## LiZnN in F-43m
r2SCAN results
calculated bandgap: 1.07 eV
expt.: band gap 1.91 eV (at an unstated temperature)

## tetragonal AlN3Sc2 in I4/mmm, uniaxial ε_[001] = +4.5%, ε⊥ = 0
PBEsol results
calculated bandgap: 0.30 eV

## tetragonal BLiO4Si in I-4, (001) in-plane biaxial strain of +1.6%, no out-of-plane cell relaxation
GLLB-SC results
calculated bandgap: 10.44 eV

## monoclinic Au2Cu3Na5O10 in C2/m
HSE06 results
calculated bandgap: 2.23 eV

## antifluorite lithia, (001) in-plane biaxial strain of -3%, no out-of-plane cell relaxation
GW (G0W0@PBEsol) results
calculated bandgap: 7.49 eV
expt.: unstrained Li2O (Fm-3m): band gap 8.0 eV

## WMoSe4 in P-3m1
HSE06@PBE results
calculated bandgap: 1.31 eV
expt.: Mo0.5W0.5Se2 (monolayer, P63/mmc): optical gap 1.57 eV (monolayer, 300 K, photoluminescence)

## NaO4Re in I41/a
PBE0@PBE results
calculated bandgap: 5.98 eV

## triclinic Mn2MoO6Sc in P1
r2SCAN+U results
calculated bandgap: 1.45 eV

## tetragonal ordered PbZr0.5Ti0.5O3 in P4mm
r2SCANh results
calculated bandgap: 3.52 eV

## cubic diamond (carbon), P = 12 GPa
PBE0@PBE results
calculated bandgap: 5.99 eV
expt.: C (diamond, Fd-3m) at ambient pressure: band gap 5.47 eV

## tetragonal BiNO2Sr in I4/mcm, P = 5 GPa
AM05 results
calculated bandgap: 0.00 eV

## Ta3Os in Fm-3m
PBE results
calculated bandgap: 0.00 eV

## tetragonal thallous fluoride in P4/nmm, start: r²SCAN
GW (G0W0@r2SCAN) results
calculated bandgap: 4.57 eV

## orthorhombic boron nitride in Fmm2, under biaxial strain of -3% in the (010) plane
mBJ results
calculated bandgap: 5.24 eV
expt.: unstrained BN (phase not stated): band gap 6.4 eV (300 K, indirect)

## cubic rubidium hexafluorophosphate in Pa-3
an optimally tuned hybrid with spin-orbit coupling results
calculated bandgap: 14.58 eV

## Mg3ZnTa2O9 in P3c1
HSE06 results
calculated bandgap: 5.45 eV

## HfSe2, sheet, +0.5% biaxial strain in its plane
BLYP results
calculated bandgap: 0.99 eV

## Sr2MgO2I2 in I4/mmm
HSEsol results
calculated bandgap: 5.17 eV

## orthorhombic lead aluminate in Ama2
HSE06 results
calculated bandgap: 4.96 eV

## Tl3YF6 in Fm-3m
HSE06 results
calculated bandgap: 3.88 eV

## orthorhombic O8Sn3V in Immm
AM05 results
remark: doubtful: the gap is so narrow that the bands may be crossed or inverted
calculated bandgap: 0.13 eV

## tetragonal BeCuEuSi2 in I-4m2
r2SCAN results
calculated bandgap: 0.00 eV

## rock-salt CaS in Fm-3m, at 2 GPa
r2SCAN results
calculated bandgap: 2.77 eV
expt.: CaS (NaCl type, Fm-3m) at ambient pressure: band gap 4.43 eV (single crystal, 2 K, indirect, X conduction band to Γ valence band)

## monoclinic barium diazide in P2_1/m
HSE06 results
calculated bandgap: 5.09 eV

## cubic strontium disilicide in P4_332
HSE06 results
calculated bandgap: 0.00 eV
expt.: band gap 0.04 eV (infrared optical conductivity)

## plattnerite (lead(IV) oxide), P = 6 GPa
HSE06 results
remark: doubtful: the step to a band edge, which was taken from another method's bands, may not hold here
calculated bandgap: 0.00 eV
expt.: PbO2 (β, P42/mnm) at ambient pressure: optical gap 1.7 eV

## cubic F6Fr2Si in Fm-3m
HSE06 results
calculated bandgap: 8.50 eV

## antifluorite lithium sulphide in Fm-3m
LDA results
calculated bandgap: 3.15 eV

## cubic InPtTi in F-43m
HSE06 results
calculated bandgap: 0.00 eV

## hexagonal zinc(II) sulfide
HSE06@PBE results
calculated bandgap: 3.49 eV
expt.: band gap 3.91 eV (2H, 2 K, gap at Gamma)

## 2H-WSe2 in P63/mmc
GFN1-xTB (tight binding) results
calculated bandgap: 1.35 eV
expt.: band gap 1.3 eV (2H, time-resolved ARPES)

## orthorhombic As2BaInLi in Cccm
HSE06 results
calculated bandgap: 0.61 eV